The first ionization potential of the I atom is 10.45 eV. The measured first ionization potential of Xe is 12.13 eV. The first ionization potential of Cs is 3.89 eV. The first ionization potential of Ba is 5.21 eV.